DFT (r2SCAN) run on stannite CuZn2InS4 (I-42m), +0.8% uniaxial strain along [110] finished: lowest optical phonon at the zone centre (negative if imaginary) = 82.70 cm⁻¹
DFT (r2SCAN) run on yttrium aluminum arsenide Y12Al7As (I4/mcm) finished: volume = 26.1 Å³/atom
r²SCAN+rVV10 run on sodium aluminum iodide NaAlI4 (Pnma) finished: elastic constant (C44) = 3.7 GPa, elastic constant (C55) = 6.9 GPa, elastic constant (C66) = 3.6 GPa
r²SCAN+rVV10 run on P2_1/c Ba2TiO4(10-1)/C2/m SrBi2O4(100) junction finished: work of separation = 0.46 J/m², shortest distance across = 2.70 Å, interface dipole = -0.07 eV
r²SCAN+rVV10 run on K2NdP2S7 (P21/c) finished: volume = 25.1 Å³/atom; vs measured: volume = 25.19 Å³/atom (diffraction)
r²SCAN with HSE06 band edges run on BaAl2(P2O7)2 (P-1), interstitial H finished: transition level above valence band (+1/-1) = 4.24 eV, transition level below conduction band (+1/-1) = 3.24 eV
r²SCAN+rVV10 run on barium holmium indium sulfide Ba3HoInS6 (R-3c) finished: electron density of states mass = 0.73 m_e, effective density of conduction states at 300 K = 1.6e+19 per cm³, distance to the next conduction band = 0.22 eV, hole mass = 1.7 m_e, hole density of states mass = 4.6 m_e, effective density of valence states at 300 K = 2.5e+20 per cm³
r²SCAN+rVV10 run on Hg2RbS2Br (P2_1/m) finished: field gradient Vzz (Rb) = 2.07 ×10²¹ V/m², field gradient's asymmetry (Rb) = 0.28, quadrupole coupling size (Rb) = 6.69 MHz, highest NQR line (Rb) = 3.39 MHz, field gradient Vzz (Br) = -3.51 ×10²¹ V/m², field gradient's asymmetry (Br) = 0.76
r²SCAN+rVV10 run on SnMnCu2Te3S (Cm) finished: electrons per atom (filled shells, Cu 3d) = 9.8, band centre from the valence band top (filled shells, Cu 3d) = -2.22 eV, electrons per atom (filled shells, Mn 3d) = 5.4, band centre from the valence band top (filled shells, Mn 3d) = -3.48 eV, electrons per atom (filled shells, Sn 5s) = 1.4, band centre from the valence band top (filled shells, Sn 5s) = -8.33 eV
DFT (r2SCAN) run on titanium tantalum nitride Ti2TaN2 (C2/m) finished: energy of formation = -1.56 eV/atom
DFT (r2SCAN) run on holmium iridium antimonide HoIrSb (P-62m) (remark: 4f levels left out) finished: calculated band gap = 0.00 eV
DFT (r2SCAN) run on Ir2GeSi (P2_1/m) finished: permittivity at 633 nm (ε1) = 9.8, permittivity at 633 nm (ε2) = 9.6
DFT (r2SCAN) run on YCuS2 (P3m1) finished: electron density of states mass = 2.2 m_e, effective density of conduction states at 300 K = 8.2e+19 per cm³, distance to the next conduction band = 2.15 eV, hole mass = 0.76 m_e, hole density of states mass = 1.3 m_e, effective density of valence states at 300 K = 3.7e+19 per cm³
r²SCAN with HSE06 band edges run on magnesium zinc oxide MgZn3O4 (Cm), N atom occupying an O lattice site, at (0.31, 0, 0.3), Wyckoff 2a finished: transition level above valence band (+1/0) = 0.89 eV, transition level below conduction band (+1/0) = 2.19 eV, transition level above valence band (0/-1) = 1.83 eV, transition level below conduction band (0/-1) = 1.24 eV
DFT (r2SCAN) run on iridium germanide Ir4Ge5 (P-4c2) finished: mean electron mass = 0.60 m_e
DFT (r2SCAN) run on KNdW2O8 (C2/m), at 600 K finished: lattice thermal conductivity (a) = 1.7 W/(m K), lattice thermal conductivity (b) = 1.5 W/(m K), lattice thermal conductivity (c) = 1.7 W/(m K)